r2SCAN run on Ti₂TaSi₂ (space group #127) finished: V/N = 15 Å^3/atom
rVV10 run on SiSSe (space group #12), under 4 GPa finished: V/N = 23 Å^3/atom
PBEsol run on Na₆CdSn₂ (space group #12), -1% equibiaxial strain in (100) finished: V/N = 28 Å^3/atom
r2SCAN run on Gd₃ZrO (space group #221) finished: V/N = 24 Å^3/atom
r2SCAN run on Mg₄Pt₂Ag (space group #166) finished: V/N = 18 Å^3/atom
PBEsol run on LuPd₃B (space group #221) finished: V/N = 15 Å^3/atom; vs measured: volume 13.68 Å³/atom (diffraction)
PBEsol run on IrAsTe (space group Pmn21) finished: V/N = 20 Å^3/atom
LDA run on In2AlGaS2TeSe (space group Pm) finished: V/N = 24 Å^3/atom
r2SCAN run on ScTiP (space group Pnma) finished: V/N = 17 Å^3/atom
r2SCAN run on Th₃Si₂S (space group #71) finished: V/N = 26 Å^3/atom
HSE06 run on Sc₂BiGaO (space group #123) finished: V/N = 20 Å^3/atom
r2SCAN+U run on MgCoP₂O₇ (space group #2) finished: V/N = 11 Å^3/atom